Reported measurements

Researchers measured HoBa2Cu3O6 (oxygen-deficient perovskite, P4/mmm, 12 atoms per cell, single crystal, 298 K, X-ray four-circle diffraction) and found that its unit cell volume is 176.6 Å³.

Researchers measured Li3Au (Fe3Al type (D0_3), Fm-3m, Z = 4) and found that its unit cell volume is 250.3 Å³.

When BaH2 (Pnma, 12 atoms per cell, diffraction) is measured, the unit cell volume is 222.5 Å³.

When V3As (Pm-3n, 8 atoms per cell, powder) is measured, the unit cell volume is 107.2 Å³.